{"compound": "Hf2Co2Cu", "space_group": "P4/mbm", "method": "DFT-HSE06", "remark": "doubtful: it relaxed to a cell whose proportions differ from the given one's by over 8%", "volume [Å³ per atom]": 15.2}
{"compound": "tetragonal In₃MgBa₄", "space_group": "#123", "method": "DFT-r2SCAN", "elastic constant (C11) [GPa]": 46.3, "elastic constant (C12) [GPa]": 2.8, "elastic constant (C13) [GPa]": 16.0, "elastic constant (C33) [GPa]": 30.6, "elastic constant (C44) [GPa]": 21.8, "elastic constant (C66) [GPa]": 8.0}
{"compound": "orthorhombic Sc₃GeS₂", "space_group": "#71", "method": "DFT-r2SCAN", "rms displacement along one axis at 0 K (Sc) [Å]": 0.046, "rms displacement along one axis at 0 K (Ge) [Å]": 0.038, "rms displacement along one axis at 0 K (S) [Å]": 0.048}
{"compound": "monoclinic BaP", "space_group": "#12", "method": "r2SCAN+rVV10", "shear modulus [GPa]": 18.1, "Young's modulus [GPa]": 47.2, "Poisson ratio": 0.30, "density [g/cm³]": 4.58, "hydrostatic bulk modulus [GPa]": 39.2, "universal anisotropy index": 2.5}
{"compound": "CsCl-type thallium monobromide", "space_group": "#221", "experiment": "volume 31.52 Å³/atom (diffraction)", "method": "DFT-PBEsol", "volume [Å³ per atom]": 30.0}
{"compound": "Ru2PdGa3", "space_group": "P4/mmm", "method": "DFT-r2SCAN", "states at the Fermi level per eV per atom of its element (Ru 4d)": 0.67, "states at the Fermi level per eV per atom of its element (Pd 4d)": 0.17, "states at the Fermi level per eV per atom of its element (Ga 4s)": 0.040, "states at the Fermi level per eV per atom of its element (Ga 4p)": 0.12}
{"compound": "tetragonal SnHgCuAgS₄", "space_group": "#82", "method": "DFT-r2SCAN", "wavelength (dip in reflectance) [nm]": 500, "reflectance (dip in reflectance) [%]": 22}
{"compound": "ScSbSeTe2", "space_group": "C2/m", "system": "sheet, 1 layer", "method": "rVV10", "cleavage energy [J/m²]": 0.39}
{"compound": "rhombohedral ScNi₂PbO₆", "space_group": "#146", "method": "r2SCAN+U", "net moment [μB per atom]": 0.30}
{"compound": "monoclinic In₃SbTe₆", "space_group": "#11", "method": "r2SCAN+rVV10", "nearest neighbours (In–Te) [Å]": 2.78, "nearest neighbours (Sb–Te) [Å]": 2.90}
{"compound": "orthorhombic WSc₃O₇(001)", "space_group": "#20", "system": "a half layer of Sc₂O₃ termination above 2 O, from the bulk band edges", "method": "DFT-HSE06", "surface electron affinity [eV]": 2.97}
{"compound": "tetragonal CdAgZr₂", "space_group": "#99", "method": "DFT-r2SCAN", "resistivity at 300 K of a square wire 8 nm wide in r2SCAN [μΩ cm]": 39.4}
{"compound": "beta-moly disilicide", "system": "Mn_{Si} defect, 1 in every 18 substituted", "method": "DFT-PBEsol", "substitution energy [eV]": 1.26}
{"compound": "rhombohedral LiK₂Rb₃Sb₂", "space_group": "#166", "method": "DFT-PBEsol", "mean electron mass [electron masses]": 0.13}
{"compound": "Sr2Ir4SbAs3", "space_group": "P-4m2", "method": "DFT-r2SCAN", "resistivity times mean free path along worst axis [×10⁻¹⁶ Ω m²]": 52.6}
{"compound": "hexagonal CuIrRhMg₃Y₃", "space_group": "#174", "method": "DFT-r2SCAN", "unscreened plasma energy of free electrons [eV]": 3.30, "least unscreened plasma energy over polarisations [eV]": 2.74, "plasmonic quality −ε1/ε2 at 633 nm": 0.24, "sunlight absorbed by an opaque piece [%]": 36, "daylight through a 10 nm film [%]": 24, "mean interband ε2 from 800 to 2500 nm": 44}
{"compound": "orthorhombic Al₆RhFe₅", "space_group": "#65", "method": "DFT-r2SCAN", "elastic constant (C11) [GPa]": 280, "elastic constant (C12) [GPa]": 79.4, "elastic constant (C13) [GPa]": 107, "elastic constant (C22) [GPa]": 283, "elastic constant (C23) [GPa]": 108, "elastic constant (C33) [GPa]": 192}
{"compound": "ThPS", "space_group": "P4/nmm", "system": "(001) surface, ending in S over Th", "method": "DFT-r2SCAN", "outer atoms move out from slab middle (S) [Å]": 0.06}
{"compound": "monoclinic NpAu₂Cs₂Te₄", "space_group": "#12", "method": "r2SCAN+rVV10", "net moment [μB per atom]": 0.37}
{"compound": "15R-carborundum", "system": "O_{C} defect (site 2 of 5), 1 in every 35 substituted", "experiment": "undoped SiC (15R, R3m): band gap 3.0 eV (indirect)", "method": "TM", "computed widest gap near the Fermi level [eV]": 1.745, "computed gap between filled and empty levels [eV]": 0.000}
{"compound": "tetragonal ScLa₂O₂", "space_group": "#139", "method": "MACE-MPA-0 (machine-learned potential)", "remark": "doubtful: it relaxed to a cell whose proportions differ from the given one's by over 8%", "energy of formation [eV per atom]": -2.11}
{"compound": "monoclinic dirubidium rhodizonate", "space_group": "#12", "method": "DFT-r2SCAN", "hole mass (at 4° from a) [m_e]": 3.4, "hole mass (along b) [m_e]": 8.2, "hole mass (at 4° from the normal to the ab plane) [m_e]": 21}
{"compound": "monoclinic ZnSi₄N₄", "space_group": "#14", "method": "DFT-r2SCAN", "shear modulus [GPa]": 57, "Young's modulus [GPa]": 140}
{"compound": "monoclinic V₄NiCuO₁₂", "space_group": "#5", "method": "r2SCAN+U", "energy of formation [eV per atom]": -2.04}